Simulation summary

When HgTlCl3 (Pnma, no. 62) is calculated with BEEF-vdW, the enthalpy of formation is -0.9 eV/atom. We ran r2SCAN on Sc3Pd4Sn (Im-3m) and found that its enthalpy of formation is -0.8 eV/atom. When PtAg5 (P-62m) is calculated with LDA+SOC (remark: doubtful: it includes the strain energy of another functional's geometry), the enthalpy of formation is 0.0 eV/atom. When NiHf2AsP (P63/mmc, no. 194) is calculated with r2SCAN, the enthalpy of formation is -1.1 eV/atom. We ran PBEsol on Bi4Ga4CdTe (R3m, no. 160) and found that its enthalpy of formation is 0.0 eV/atom. When gallium monophosphide (Pa-3, no. 205) is calculated with MS-PBEl (remark: doubtful: it includes the strain energy of another functional's geometry), the enthalpy of formation is -0.2 eV/atom. In experiments on GaP (F-43m), the formation enthalpy is -0.535 eV per atom (from red phosphorus, at 298 K, by solution calorimetry in liquid tin). We ran r2SCAN on RuZrSc (C2/m, no. 12) and found that its enthalpy of formation is -0.4 eV/atom. We ran r2SCAN on AuCuZr (I4mm, no. 107) and found that its enthalpy of formation is -0.4 eV/atom.